Computed values

[r²SCAN] barium nickel germanide Ba₂Ni₅Ge₃ [No. 72]: bulk resistivity times mean free path along the axis where the product is largest = 165 ×10⁻¹⁶ Ω m²
[r²SCAN] La₂CuAg₃ intermetallic [No. 69]: real permittivity ε′ at 633 nm = -8.9, imaginary part of the dielectric constant at a wavelength of 633 nm = 7.4
[r2SCAN with HSE06 band edges] lutetium bismuth oxide LuBi₃O₆ [No. 148], point defect Bi_Lu, 3a (0, 0, 0), allowed μi giving the lowest defect ΔHf (remark: further charges may be stable): defect formation energy of the +2 charge state for EF at the valence band edge = -2.24 eV
[r2SCAN+rVV10] thulium iron antimonide Tm₆FeSb₂ [No. 189]: unscreened Drude plasma energy = 2.01 eV, minimum unscreened ħω_p over polarizations = 1.88 eV, lowest plasmon energy ħω_pl = 14.74 eV, solar absorptivity of the opaque material = 51 %, luminous transmittance T_lum for a 10 nm thin film = 36 %, hyperbolic bandwidth = 0.00 eV
[PBEsol+DMFT] MnAlBSnO₆ [No. 146], in the HgAlBSnO₆ lattice: long-time d-shell moment in the paramagnet (maximum over sites) = 4.871 μB, maximum instantaneous local moment of a d shell = 4.884 μB
[r²SCAN] YIrCu₄ intermetallic [No. 216]: absorption cross section per unit volume of a small sphere in water from 400 to 700 nm = 18 μm²/μm³, absorption cross section per unit volume of a small sphere in water from 700 to 1350 nm = 3.8 μm²/μm³
[r2SCAN with HSE06 band edges] orthorhombic scandium(III) molybdate, vanadium replacing Sc, Δμ at the growth limit of lowest defect ΔHf (remark: further charges may be stable): formation energy (EF = Eg/2) = 0.08 eV
[dielectric-dependent PBE0] amorphous Y0.7Ta0.3O1.31N0.33 on monolayer MoS2 (remark: a learned potential made the glass; this method failed its lab check): computed dielectric film band gap (Eg) = 4.921 eV
[r2SCAN+D3(BJ)] La₂GeCl₂ [No. 166], +0.8% biaxial strain parallel to (0001) (remark: doubtful): mh* (harmonic average over directions) = 0.877 m_e
[r²SCAN] selenious anhydride [No. 19]: powder d_eff = 4.44 pm/V, largest nonlinear optical coefficient d with fundamental and second harmonic polarised in the same direction = 6.07 pm/V, Miller δ = 0.160 pm/V
[r2SCAN+rVV10] rubidium sodium lanthanum bromide Rb₂NaLaBr₆ [No. 14]: unsigned quadrupole coupling constant (QCC) of Na = 0.402 MHz, maximum sodium nuclear quadrupole resonance (NQR) frequency = 0.225 MHz, EFG tensor eigenvalue Vzz for La = 1.42 ×10²¹ V/m², asymmetry parameter of the electric field gradient at La = 0.19, unsigned quadrupole coupling constant (QCC) of La = 7.10 MHz, maximum lanthanum nuclear quadrupole resonance (NQR) frequency = 1.52 MHz
[r²SCAN] LaIn2Sn [P4/mmm]: Fermi-level DOS projected onto La 5d orbitals (per eV per La atom) = 0.50, Fermi-level DOS projected onto La 4f orbitals (per eV per La atom) = 0.15, Fermi-level DOS projected onto In 5s orbitals (per eV per In atom) = 0.093, Fermi-level DOS projected onto In 5p orbitals (per eV per In atom) = 0.34, Fermi-level DOS projected onto Sn 5s orbitals (per eV per Sn atom) = 0.073, Fermi-level DOS projected onto Sn 5p orbitals (per eV per Sn atom) = 0.32
[r2SCAN and r2SCAN+rVV10] BaAgAuGeS4 [C2]: largest component of the Pockels tensor = 6.42 pm/V, largest EO figure of merit n³r = 94.8 pm/V, largest electro-optic n³r normalised to the permittivity along the field = 8.69 pm/V
[HSE] Ga3AlP4 [I-42m], interstitial Ga: ε(0/1+) − Ev = 2.24 eV, Ec − ε(0/1+) = 0.04 eV
[r²SCAN] hafnium tantalum carbide HfTaC₂ [No. 123], (110) face, top layer HfTaC₂, then HfTaC₂: work function φ = 3.42 eV
[SevenNet-0 (machine-learned potential)] Mn5Fe [Amm2]: bulk modulus K = 259 GPa
[r²SCAN] yttrium rhodium tungsten oxide YRhWO₆ [No. 163]: ρ = 6.99 g/cc, energy relative to the most stable decomposition products = 50 meV/atom, cohesive energy per atom = 6.22 eV atom⁻¹
[r2SCAN+rVV10] Ba8GaN2 [C2/m]: elastic shear modulus = 2.3 GPa, modulus of elasticity in tension = 6.0 GPa, Poisson's ratio σ = 0.31, ρ = 3.51 g/cc, B = 4.5 GPa, Ranganathan–Ostoja-Starzewski anisotropy index = 9.1
[r2SCAN+rVV10] magnesium cadmium selenide Mg₂Cd₃Se₅ [No. 119]: elastic stiffness constant C11 = 78.7 GPa, elastic stiffness constant C12 = 32.9 GPa, elastic stiffness constant C13 = 46.7 GPa, elastic stiffness constant C33 = 62.6 GPa, elastic stiffness constant C44 = 22.8 GPa, elastic stiffness constant C66 = 8.8 GPa
[HSE] cesium rubidium mercury antimonide Cs₂Rb₂HgSb₂ [No. 166], -2% biaxial strain parallel to (0001): atomic volume = 51.9 Å3/atom
[r²SCAN] K2Cr3As3 [Amm2] (remark: metallic, and in good metals electrons carry most of the heat): bulk modulus divided by modulus of rigidity = 1.55, longitudinal sound velocity = 3.86 km/s, transverse sound velocity = 2.27 km/s, average sound speed v_avg = 2.52 km/s, Debye characteristic temperature = 260 K, minimal lattice thermal conductivity (k_min) = 0.56 W/(m K) [lab value: K2Cr3As3 (hexagonal quasi-one-dimensional, P-6m2): Debye temperature = 215 K (ceramic, calorimetric, low-temperature specific heat)]
[LAK] AgSbF₄ [No. 123]: effective mass of electrons = 0.50 m_e
[r2SCAN+U] K2MnU3O11 [R-3c], at 300 K: median MFP of heat-carrying phonons = 15 nm, median group velocity of heat-carrying phonons = 2.4 km/s, κ-weighted median phonon relaxation time = 6.1 ps
[HSE] lanthanum cobalt gallium silicide LaCoGaSi [No. 63]: computed VBM–CBM gap = 0.00 eV
[r2SCAN with HSE06 band edges] SrSF [No. 64], point defect V_F, Δμ at the growth limit of lowest defect ΔHf: defect formation energy of the +1 charge state for EF at the valence band edge = 1.62 eV, defect formation energy of the -1 charge state for EF at the valence band edge = 2.49 eV, defect formation energy of the -2 charge state for EF at the valence band edge = 4.58 eV, defect formation energy of the -3 charge state for EF at the valence band edge = 6.98 eV
[r²SCAN] V3GaN [Cmcm]: ΔEf = -0.78 eV atom⁻¹
[r2SCAN+rVV10] ScZnIn₂ intermetallic [No. 123]: elongation ratio of the Wulff shape = 1.08, flatness of the crystal's equilibrium form = 1, area fraction of the dominant facet family in the Wulff shape = 41 %, Wulff-averaged surface energy = 1.27 J/m2, ΔEf (5 nm particle) = -0.208 eV atom⁻¹, Wulff shape sphericity Ψ = 0.97
[HSE] Cs2LaPuSe4 [P2/m]: computed smallest direct gap = 2.08 eV
[r²SCAN] La₂Au₃AgAl₄ intermetallic [No. 115], point defect Ag_Au[0] (5-fold site), supercell of 30 atoms: average displacement of first-nearest-neighbor atoms away from the defect site = 0.032 Å, largest displacement of a host atom = 0.032 Å
[r2SCAN+rVV10] BaTm2Se4 [Pnma], at 600 K: median MFP of heat-carrying phonons = 15 nm, median group velocity of heat-carrying phonons = 1.9 km/s, κ-weighted median phonon relaxation time = 7.0 ps
[derived from AMSET without the carriers' screening of phonons (r2SCAN's bands fitted to HSE06's, with spin-orbit coupling), and from the phonons' Boltzmann equation (r2SCAN)] Zn₂SiS₄ [No. 82], temperature: 600, bands: hse06, carriers: holes, doping: 19: p-type zT_max at 600 K with κ_lat extrapolated from 300 K = 0.098
[GGA-PBEsol] Mo₂Ag₃Co₃ intermetallic [No. 38]: electronic DOS in a window of about ±0.2 eV centered on the Fermi energy = 1.092 states/eV per atom, spin polarization near EF = -0.06 %, largest on-site spin moment = 0.431 μB